B3 aluminum arsenide (8 GPa) was studied in GFN1-xTB (tight binding), where its volume equals 19.8 Å³/atom. When AlAs (F-43m) at ambient pressure is measured, the volume is 22.67 Å³/atom (diffraction).
tetragonal BaSmCo2O6 (P4/mmm) was studied in r2SCAN, where its volume equals 11.3 Å³/atom.
rhombohedral Np2AsTe (R-3m) was studied in PBE, where its volume equals 27.5 Å³/atom.
Within PBE0, orthorhombic LaZr2F11 (Ibam) is found to have a volume of 15.8 Å³/atom.